Computed values

Q: What does r2SCAN give for Sr2Au3GaSn4 [P-4m2]?
A: The mean Bader basin volume (Sr) is 20.4 Å³, the mean Bader basin volume (Au) is 29.0 Å³, the mean Bader basin volume (Ga) is 21.3 Å³ and the mean Bader basin volume (Sn) is 25.5 Å³.

Task: estimate the r2SCAN result for O13 P4 Y2 [C2221] (remark: without LO-TO splitting).
Answer: highest zone-center phonon frequency 1310 cm⁻¹

Q: What does r2SCAN with HSE06 band edges give for a Si-on-N substitution in spinel tin nitride (μi fixed by the host's decomposition phases) (remark: further charges may be stable)?
A: The formation energy with Fermi level at valence band top (charge +3) is 2.10 eV, the formation energy with Fermi level at valence band top (charge +2) is 3.67 eV, the formation energy with Fermi level at valence band top (charge +1) is 5.27 eV and the formation energy with Fermi level at valence band top (charge 0) is 6.90 eV.

Q: What does r2SCAN+rVV10 give for P41212 SiO2(101) on R-3 MgTiO3(01-12), fit 3?
A: The shortest distance across is 1.62 Å.

Q: What does r2SCAN+U give for nickel molybdate [Cmcm]?
A: The formation energy is -1.7 eV per atom.
When NiMoO4 (C2/m) is measured, the formation enthalpy is -251.3 kcal/mol (298 K).

Q: What does HSE12s give for the Ga1 In4 Te5 (010) surface [Immm] (6.1 Å slab) (remark: doubtful)?
A: The density of states within about 0.2 eV of the Fermi level is 0.269 states/eV per atom.

Task: estimate the r2SCAN result for C1 Fe2 Ge2 Sc1 Y1 [Cm].
Answer: formation energy -0.5 eV per atom

Q: What does r2SCAN give for Be1 Ca1 O2 [P3121]?
A: The hole mass (in the ab plane) is 5.0 m_e and the hole mass (along c) is 1.9 m_e.

Task: estimate the r2SCAN result for FeB-type YNi [Pnma].
Answer: lattice constant a 7.184 Å, lattice constant b 4.072 Å and lattice constant c 5.493 Å
As measured, it has a = 7.156, b = 4.124, c = 5.515 Å (diffraction, on the paper's own axes).

Task: estimate the r2SCAN result for Cl1 O3 Se1 Yb1 [Pnma].
Answer: gap slope with pressure 16.5 meV/GPa, calculated gap slope with log volume -0.62 eV, calculated least direct gap slope with log volume -0.63 eV, log moment slope with log volume -0.02 and hydrostatic bulk modulus 37.5 GPa

Task: estimate the r2SCAN result for Na1 Nd1 O8 S2 [P-1].
Answer: formation energy -2.2 eV per atom

Q: What does r2SCAN give for the Ca5 Cu6 O12 (010) surface [P2/c] (3 Ca (out of 5 Ca) termination above 4 O, Cu6O4, 4 O, 5 Ca, 2 O and 2 O, from the bulk band edges) (remark: The ionisation energy lies outside the usual range, so it may be wrong)?
A: The surface electron affinity is 1.3 eV.